[HSE06] BeSb2O6 [#136]: computed band gap = 3.5 eV
[r2SCAN+rVV10 shifted to the HSE06 gap] Ag2RbCs3Sb2 [#6]: computed absorption edge offset above E_g = 0.22 eV, direct absorption onset at α = 10 μm⁻¹ = 2.34 eV, α_dir(589 nm) = 1.6 per μm, photovoltaic efficiency limit of a 0.5 μm film from direct optical transitions = 22.0 %
[EAM (force field)] PtPdNi3 [Imm2]: Voigt–Reuss–Hill shear modulus = 53.73 GPa, isotropic Young's modulus in the Voigt–Reuss–Hill (VRH) scheme = 147.2 GPa, VRH Poisson's ratio = 0.369, longitudinal wave speed c_L in a polycrystal = 4.512 km/s, polycrystalline transverse sound velocity = 2.053 km/s, Debye temperature from elastic constants = 297.3 K
[r2SCAN] Y3VB7 [Cmcm]: bulk modulus = 166 GPa
[r2SCAN] Fe2SrP2 [#139]: single-crystal elastic constant C11 = 148 GPa, single-crystal elastic constant C12 = 24.5 GPa, single-crystal elastic constant C13 = 36.4 GPa, single-crystal elastic constant C33 = 84.0 GPa, single-crystal elastic constant C44 = 37.6 GPa, single-crystal elastic constant C66 = 62.4 GPa
[r2SCAN] TiFeCoGa [F-43m]: computed smallest direct gap = 0.09 eV
[r2SCAN] RhCsF6 [#148]: largest sphere-integrated spin magnetic moment = 1.01 μB
[r2SCAN] ScMgZnSn [Pmmm]: imaginary dielectric function ε_2 (interband only) at 3 eV = 14, imaginary dielectric function ε_2 (interband only) at 5 eV = 9.3
[r2SCAN] NaCmF4 [#143]: computed band gap = 4.9 eV
[LDA] FeNi [#129]: DOS near E_F (about ±0.2 eV) = 0.997 states/eV per atom, avg. Fermi velocity v_F = 2.869 10⁵ m/s, spin polarization around the Fermi energy = -13.98 %, maximum site-projected spin moment = 2.339 μB [experiment: FeNi (alloy, Fm-3m): ordered moment 2.6 μB (for Fe, neutron diffuse scattering)]
[SCAN] Sn4SrBaO6 [#38]: effective mass of electrons = 0.21 m_0
[r2SCAN] ordered Zr0.5Ti0.5B2 [#191], 2 + 2 superlattice: mass density = 5.372 g/cc, mean NN distance = 2.012 angstrom, length of lattice vector a = 3.096 angstrom, lattice constant c = 13.58 angstrom, average distance between Ti and its 12 nearest neighbours = 2.392 angstrom, average distance between Zr and its 12 nearest neighbours = 2.540 angstrom
[r2SCAN+U] NiAgNa2O4 [#10]: m_e* along b = 0.82 m_0, electron effective mass at 11° from the normal to the ab plane = 1.5 m_0, effective mass of electrons at an angle of 11° to the crystallographic a axis = 3.4 m_0
[r2SCAN] SrCa3Cu4 [P3m1], (11-20) surface, 10.4 Å film (remark: doubtful): DOS near E_F (about ±0.2 eV) = 0.547 states/eV per atom
[r2SCAN+U shifted to the HSE06 gap] CrTiF6 [P-1]: principal refractive index at 589 nm (axis close to the bc-plane normal) = 1.60, index of refraction at 589 nm along a principal axis tilted 38° from b = 1.67, n (λ = 589 nm, E at 38° to c) = 1.77
[r2SCAN] AlIn5Zr6 [#71]: zirconium 4d density of states at the Fermi energy per eV per zirconium atom = 0.88, indium 5s density of states at the Fermi energy per eV per indium atom = 0.023, indium 5p density of states at the Fermi energy per eV per indium atom = 0.17, aluminum 3p density of states at the Fermi energy per eV per aluminum atom = 0.17
[r2SCAN] Ga3AlP2As2 [#8]: mass density = 4.323 g/cc, mean NN distance = 2.386 angstrom, length of lattice vector a = 13.05 angstrom, b-axis lattice constant = 3.933 angstrom, lattice constant c = 6.810 angstrom, conventional unit cell angle β = 100.0 °
[r2SCAN+rVV10] Nd2(C2O4)3·6H2O [#2]: formation energy from the elements = -1.5 eV per atom
[r2SCAN+rVV10] CuAu-ordered Ga2SbAs [P-4m2]: temperature derivative of thermal pressure in the a direction at 300 K = 1.2 MPa/K, b-axis thermal pressure coefficient at 300 K = 1.2 MPa/K, c-axis thermal pressure coefficient at 300 K = 1.2 MPa/K
[r2SCAN with spin–orbit coupling] In2Zn4O7 [#194], free carriers (electrons): thermoelectric power (TEP) at 300 K with doping of 1e+18 per cubic centimetre = -317 μV/K, thermoelectric power (TEP) at 300 K with doping of 1e+19 per cubic centimetre = -118 μV/K
[r2SCAN] rhombohedral GaLaO3, XPS La 3d signal, reference: fcc lanthanum, in space group 225: initial-state CLS = -3.08 eV
[r2SCAN] NiVSi [#62]: volume = 12 Å³ per atom
[r2SCAN+rVV10 shifted to the HSE06 gap] AgCs2Cl5 [#107]: long-wavelength refractive index = 2.46, electronic part of the relative permittivity (ε_el) = 6.07, Δn (long-wavelength limit) = 0.742, double refraction for 589 nm light = 0.049, direct absorption onset at α = 1 μm⁻¹ = 1.27 eV
[r2SCAN+rVV10] AuBa5As [#11]: cohesive energy E_c = 3.23 eV per atom, mass density = 4.63 g/cc, spin-orbit-corrected formation energy per atom = -0.656 eV per atom